DFT results

| formula | space group | case | functional | remark | result | measured |
|---|---|---|---|---|---|---|
| CrGaO8Pt2 | Cmmm, no. 65 | for T = 300 K | DFT (r2SCAN) | metallic, and in good metals electrons carry most of the heat; the lattice part leaves out scattering by electrons, so may be too high | lattice thermal conductivity within one 100 nm grain (a) 13 W/(m K); lattice thermal conductivity within one 100 nm grain (b) 11 W/(m K); lattice thermal conductivity within one 100 nm grain (c) 27 W/(m K) | - |
| BiGe2Y2 | P4/mbm, no. 127 | - | DFT (r2SCAN) | - | density of states within about 0.4 eV of the Fermi level 0.493 states/eV per atom | - |
| Sr2SnO4 | P42/ncm | +2.4% biaxial strain in the (001) plane | DFT (r2SCAN) | - | volume 15 Å³ per atom | - |
| As2Li3Tm | P-3m1, no. 164 | - | DFT (r2SCAN) | - | electrons per atom (filled shells, Tm 5d) 2.0; electrons per atom (filled shells, As 4s) 1.6; band centre from the valence band top (filled shells, As 4s) -10.65 eV; electrons per atom (filled shells, As 4p) 4.5; band centre from the valence band top (filled shells, As 4p) -2.57 eV | - |
| Al5As3S3 | Pmm2, no. 25 | - | DFT (r2SCAN) | - | vibrational free energy (50 K) 48 meV/atom; vibrational free energy (100 K) 45 meV/atom; vibrational free energy (200 K) 32 meV/atom; vibrational free energy (298 K) 10 meV/atom; vibrational free energy (600 K) -97 meV/atom; vibrational free energy (1000 K) -298 meV/atom | - |
| Sb2SeZn | R3m, no. 160 | - | HISS+SOC | - | calculated smallest direct gap 0.993 eV | - |
| CuMnO3 | P-1, no. 2 | - | r2SCAN+U | - | effective density of valence states at 300 K 1.5e+20 per cm³; distance to the next valence band of its spin 0.23 eV; distance to the valence top of the other spin 0.47 eV | - |
| In0.875Al0.125As0.6875P0.3125/In0.3125Al0.6875As0.625P0.375 heterostructure grown on InP(001) | - | - | HSE06 + spin-orbit coupling | - | electron barrier from the first layer into the second 0.569 eV; hole barrier from the first layer into the second 0.244 eV; calculated first layer's gap 0.894 eV; calculated second layer's gap 1.71 eV | - |
| FeGeO6Sb | P42nm, no. 102 | - | r2SCAN+U | - | energy above hull 8 meV/atom; density 6.10 g/cm³; formation energy with spin-orbit coupling -1.755 eV/atom | - |
| AlGaTe4Zn | I-4, no. 82 | - | r2SCAN+rVV10 | - | nearest neighbours (Al–Te) 2.63 Å; nearest neighbours (Ga–Te) 2.63 Å; nearest neighbours (Zn–Te) 2.65 Å | - |
| Fe3Co3Ge2 | Pmmm | - | DFT (r2SCAN) | - | interband ε2 (3 eV) 14; interband ε2 (5 eV) 8.9 | - |
| Mo2O3 | R-3c | +1% uniaxial strain along [11-20] | PBEsol+DMFT | - | largest lasting moment of a d shell in the paramagnet 0.000 μB; largest instantaneous moment of a d shell 1.630 μB; mass enhancement of the quasiparticles 1.145 | - |
| Cu2I3Rb | Pnma, no. 62 | (100)-oriented surface, slab thickness = 13.9 Å | hybrid DFT (HSE06) | - | mean distance to the nearest neighbour 2.817 Å; distance between the film's outermost nuclei 11.73 Å; shortest distance between two atoms 2.630 Å | - |
| ordered GeTe0.25Se0.75 | Pmn21, no. 31 | - | r2SCAN+rVV10 | - | gap slope with pressure -90.5 meV/GPa; calculated gap slope with log volume 3.14 eV; calculated least direct gap slope with log volume 5.33 eV; hydrostatic bulk modulus 34.7 GPa | GeTe0.25Se0.75 (alloy, P63mc): bulk modulus = 20 GPa (synchrotron powder XRD in a diamond anvil cell) |
| LaMn4Ge6 | Cm | - | DFT (r2SCAN) | - | log moment slope with log volume 1.27; hydrostatic bulk modulus 60.2 GPa | - |
| AsGd2O8V | I-4m2, no. 119 | - | DFT (r2SCAN) | - | electron mass (in the ab plane) 2.0 m_e; electron mass (along c) 3.7 m_e | - |
| AgAlS2 | P-4m2 | - | RPA@r2SCAN | - | formation energy -1.0 eV per atom | - |
| BaMgO8S2 | R-3, no. 148 | - | DFT (r2SCAN) | - | energy above hull 5 meV/atom; cohesive energy 4.98 eV/atom; density 3.85 g/cm³ | - |
| AuFe2Rh | P4/mmm, no. 123 | - | DFT (r2SCAN) | - | permittivity at 633 nm (ε1) -11; permittivity at 633 nm (ε2) 30 | - |
| F6PdSn | R-3, no. 148 | - | DFT (r2SCAN) | - | sizes of spin moments (with spin-orbit coupling, Pd) 1.45 μB | - |
| CoPt2 | I4/mmm, no. 139 | (110)-oriented surface, slab thickness = 5.7 Å | hybrid DFT (HSE06) | - | work function 5.1 eV | - |
| Hf4FeC3 | P63/mmc | double counting: fixed, bands: r2scan, kelvin: 600 | r2SCAN+DMFT at 600 K with a fixed double counting | - | magnetic ions' share of the states at the poorer edge of the gap by DMFT, taken as 0 if there is no gap or a wide band sets it 0.00 % | - |
| Bi2Cu2LaO4S2 | C2/m, no. 12 | - | r2SCAN+D3(BJ)-ATM | - | density of states within about 0.4 eV of the Fermi level 0.358 states/eV per atom | - |
| Cu2InZr | P63/mmc, no. 194 | - | DFT (r2SCAN) | - | resistivity times mean free path along worst axis 23.4 ×10⁻¹⁶ Ω m² | - |